Calculated properties

We ran r2SCAN meta-GGA on BaNi2P2 in Fddd and found that its Ni–P nearest-neighbor distance is 2.24 Å and its Ba–P nearest-neighbor distance is 3.22 Å.
When CoMo4V5 in P4/mmm, no. 123 is calculated with r2SCAN meta-GGA, the unscreened plasma energy of the conduction electrons is 5.51 eV, the minimum unscreened ħω_p over polarizations is 4.41 eV, the lowest plasmon frequency is 11.59 eV, the plasmonic FOM (−Re ε/Im ε) at 633 nm is 0.09, the fraction of incident sunlight absorbed by an opaque specimen is 34 % and the visible light transmittance of a 10 nm film is 16 %.
We ran r2SCAN meta-GGA on the (110) face of Ge8Pd21 in I4_1/a, no. 88 (outermost layer Pd3Ge, subsurface Pd) and found that its work function Φ is 4.65 eV.
When Ti4TaN4 in I4/m is calculated with derived from a Pourbaix diagram (r²SCAN, with tabulated energies of ions and oxides), the max. ΔG_pbx per N atom (pH 1, −0.5 to 0 V) is 3.345 eV.
When Cr7Ti6 in R-3m, no. 166 is calculated with DFT (PBEsol), the mean formation energy of a set of vacancies is 2.74 eV.
We ran HSE06 + spin-orbit coupling on HfZr2Se6 in P-3m1 and found that its Seebeck coefficient S_a of the undoped material at 600 K is -136 uV/K and its Seebeck coefficient S_a of the undoped material at 900 K is -112 uV/K.
When CH3LiO3 in Pna2_1, no. 33 is calculated with HSE06 hybrid DFT, the computed minimum vertical gap between the valence and conduction bands is 7.25 eV and the computed band gap including spin-orbit coupling is 7.21 eV.
When zincblende CdTe in F-43m, no. 216 (ε_biax = +2% in the (110) plane) is calculated with PET-OMAD-S+D3(BJ) (machine-learned potential), the κ_l,avg (300 K) is 6.342 W/(m·K) and the average κ_L at 300 K (isotopically pure) is 6.493 W/(m·K). Measurements on unstrained CdTe (F-43m) find a thermal conductivity of 7.5 W/(m K) (300 K).
When Au3Hf2Pd3 in R32, no. 155 is calculated with r2SCAN meta-GGA, the average volume per atom is 17.2 Å³ per atom.
We ran r2SCAN meta-GGA on Er2Fe2Si2C in C2/m (remark: With all its spins parallel, the crystal lies 28 meV per spin above this order in r2SCAN, which is far less than in the model. So its spins don't follow the model, and none of these values can be relied on) and found that its Curie–Weiss temperature excluding 4f moments is -680 K.
When MnO3Ti in Pnma, no. 62 is calculated with r²SCAN+U, the ρ is 4.84 g cm⁻³ and the energy relative to competing phases is 51 meV/atom. Experimentally, MnO3Ti (pyrophanite, R-3) has a density of 4.54 g/cm³ (specific gravity of mineral).
We ran r²SCAN+rVV10 on MnPo in F-43m, no. 216 and found that its maximum on-site magnetic moment is 4.40 μ_B, its saturation magnetisation μ_0M_s is 0.00 T and its energy of the lowest non-ferromagnetic order relative to the ferromagnetic state is -80 meV per magnetic atom.